* monoclinic RaTe₂ (space group C2/c, No. 15): r2SCAN+rVV10 shifted to the HSE06 gap computed onset above band gap 0.25 eV, onset of direct absorption at 10 per μm 1.43 eV, efficiency of an ideal solar cell 0.5 μm thick by direct absorption 25.8 %
* Ba3P2O2Se6 (space group P-3m1), +0.75% biaxial strain in the (0001) plane: r2SCAN meta-GGA lowest optical phonon at the zone centre (negative if imaginary) -33.86 cm⁻¹, mean electronic relative permittivity 4.557, long-wavelength refractive index (mean over directions) 2.135
* monoclinic Pb₃SI₃Br (space group P2₁/m, No. 11): r2SCAN+rVV10 shear modulus 10.2 GPa, Young's modulus 26.7 GPa, Poisson ratio 0.31, density 6.64 g/cm³, hydrostatic bulk modulus 22.7 GPa, universal anisotropy index 0.43
* tetragonal Y₂Pd₄GaGe₃ (space group P4̄m2, No. 115): r2SCAN meta-GGA nearest neighbours (Pd–Ge) 2.42 Å, nearest neighbours (Pd–Ga) 2.51 Å, nearest neighbours (Y–Ge) 3.19 Å
* orthorhombic rubidium strontium phosphate (RbSrPO₄) (space group Pnma, No. 62): r2SCAN meta-GGA electron density of states mass 0.45 m_e, effective density of conduction states at 300 K 7.6e+18 per cm³, distance to the next conduction band 1.06 eV, hole mass 4.2 m_e, hole density of states mass 3.9 m_e, effective density of valence states at 300 K 2e+20 per cm³
* scheelite-type BaWO4 (space group I41/a), +3% biaxial strain in the (001) plane: DFT (PBEsol) lowest optical phonon at the zone centre (negative if imaginary) 65.80 cm⁻¹, mean electronic relative permittivity 3.492, long-wavelength refractive index (mean over directions) 1.869, birefringence (extraordinary less ordinary index) 0.002; vs measured: unstrained BaWO4 (I41/a): refractive index 1.84
* orthorhombic Nb₂B₃(010)/cubic Lu₂Ti₂O₇(100) contact: r2SCAN+rVV10 with HSE06 band edges (remark: this method failed a lab check: a barrier's change between two metals on one substrate) electron barrier 0.41 eV, hole barrier 3.86 eV
* trigonal CsSnBiBr₆ (space group P3̄1m, No. 162): PET-OMAD-S+D3(BJ) (machine-learned potential) shear modulus (Hill average) 1.83 GPa, Young's modulus (Hill average) 5.22 GPa, highest zone-centre vibration of the computed cell 185.5 cm⁻¹, energy relative to the P312 order 36.95 meV/atom, Poisson's ratio (Hill average) 0.427, longitudinal speed of sound in a polycrystal 1.735 km/s